Computed values

* MnCrV4O12 (space group P1): PBEsol+U (remark: signs depend on the cell's orientation) piezoelectric matrix element d31 (strain-charge form) 1.5 pC/N, piezoelectric matrix element d32 (strain-charge form) 0.1 pC/N, piezoelectric matrix element d33 (strain-charge form) -4.5 pC/N, piezoelectric matrix element d34 (strain-charge form) -9.8 pC/N, piezoelectric matrix element d35 (strain-charge form) 3.7 pC/N, piezoelectric matrix element d36 (strain-charge form) -2.3 pC/N
* MgMnO3 (space group Cmcm): DFT (PBEsol) (remark: not the ground state) atomic volume 13.5 Å³/atom
* FrAu3Se2 (space group P-3m1), point defect I_Se, 1 of 12 replaced: r2SCAN meta-GGA (remark: doubtful) lattice constant c 5.415 Å
* In2(CN2)3 (space group R-3c), point defect In_N: r²SCAN with HSE06 band edges charge-state transition level (4+/2+) referenced to the VBM 1.21 eV, charge-state transition level (4+/2+) under the CBM 2.16 eV
* anatase-type stannic oxide: rigid-ion Morse (force field) atomic volume 13.2 Å³/atom [experiment: SnO2 (P42/mnm): volume = 11.97 Å³/atom (diffraction)]
* cubic yttrium(III) oxide (space group Ia-3), Hf_Y–N_O pair: HSE06 hybrid DFT metastable charge-state transition level (4+/3+) referenced to the VBM 0.83 eV, metastable charge-state transition level (4+/3+) under the CBM 4.83 eV, metastable charge-state transition level (3+/2+) referenced to the VBM 1.48 eV, metastable charge-state transition level (3+/2+) under the CBM 4.18 eV, metastable charge-state transition level (2+/1+) referenced to the VBM 1.39 eV, metastable charge-state transition level (2+/1+) under the CBM 4.27 eV
* crystalline IrV/a-Al2O3 gate stack, with 7 O/nm² at the interface: r2SCAN meta-GGA (remark: a learned potential made the glass) separated-electrode WF 5.519 eV, work of separation W_sep without relaxation 2.372 J/m²
* RbCr(SO4)2 (space group P-3): r²SCAN+U shifted to the HSE06 gap real part of the refractive index at 589 nm with the electric field perpendicular to c 1.66, refractive index n_c at 589 nm 1.67
* monoclinic hafnium dioxide (space group P21/c), Sc_Hf–Ta_Hf pair: HSE06 hybrid DFT (remark: shallow levels aren't counted) highest stable charge state 1 e, most negative stable charge state -2 e
* V3S2Te4 (space group P3m1), alternating spin-up and spin-down (11-20) planes: DFT-LDA magnetization M 0.00 μB per atom
* Ba2SrPt9 (space group R-3m): r2SCAN meta-GGA calculated band gap 0.00 eV
* K2ReF6 (dipotassium hexafluororhenate) (space group P42/mnm): HSE06 hybrid DFT calculated lowest direct bandgap 5.02 eV
* SrAuSn (space group P4/nmm): r²SCAN+SOC electronic DOS in a window of about ±0.2 eV centered on the Fermi energy 0.547 states/eV per atom
* amorphous Si37B35Al28 oxide: r²SCAN+rVV10 (remark: a learned potential made the glass) harmonic phonon specific heat at 500 K 1.05 J g⁻¹ K⁻¹, harmonic phonon specific heat at 600 K 1.13 J g⁻¹ K⁻¹
* full-Heusler Co2TiSi (100) surface, terminated by 2 Co, with TiSi beneath and, on the other side, TiSi-terminated, with 2 Co beneath: r2SCAN meta-GGA mean E_surf 2.84 J/m², mean surface stress (f_xx + f_yy)/2 (tension positive) 4.3 N/m
* BaScCuTe3 (space group Cmcm): r2SCAN meta-GGA atomic volume 29.6 Å³/atom
* MnRh2As (space group Immm): r2SCAN meta-GGA unscreened plasma frequency 4.77 eV, v_F,rms 6.20 ×10⁵ m/s, ρλ 14.4 ×10⁻¹⁶ Ω m², smallest principal plasma frequency 3.64 eV, maximum plasma frequency 6.17 eV, ρλ product along the best axis 9.09 ×10⁻¹⁶ Ω m²
* Cd6S3SeTe2 (space group Cm): r²SCANh calculated E_g (direct) 1.244 eV
* C6H8Cl2N4O8 (space group P21/c): r²SCAN+rVV10 electric field gradient (EFG) V_zz at chlorine nuclei 0.32 ×10²¹ V/m², EFG asymmetry (Cl) 0.59, absolute value of the nuclear quadrupole coupling constant of chlorine 0.623 MHz, highest pure quadrupole resonance frequency of chlorine 0.329 MHz
* W3ZrS7Te (space group P3m1): r²SCAN+D3(BJ) atomic volume 19.8 Å³/atom
* Co4Ni8Cu (space group C2/m): r2SCAN meta-GGA Co–Ni nearest-neighbor distance 2.43 Å, Ni–Cu nearest-neighbor distance 2.46 Å
* Cs2S2O3 (space group P21/c): r2SCAN meta-GGA S–O nearest-neighbor distance 1.48 Å, S–S nearest-neighbor distance 2.02 Å, Cs–O nearest-neighbor distance 3.05 Å
* silver jarosite (AgFe3(SO4)2(OH)6): r²SCAN+U one-dimensional rms displacement of Ag atoms at 0 K 0.058 Å, one-dimensional rms displacement of Fe atoms at 0 K 0.042 Å, one-dimensional rms displacement of H atoms at 0 K 0.135 Å, one-dimensional rms displacement of S atoms at 0 K 0.042 Å, one-dimensional rms displacement of O atoms at 0 K 0.062 Å
* Ba2Pd7ZnP3 (space group I-4m2): r2SCAN meta-GGA elastic stiffness C11 148 GPa, elastic stiffness C12 51.0 GPa, elastic stiffness C13 94.2 GPa, elastic stiffness C33 133 GPa, elastic stiffness C44 48.3 GPa, elastic stiffness C66 22.9 GPa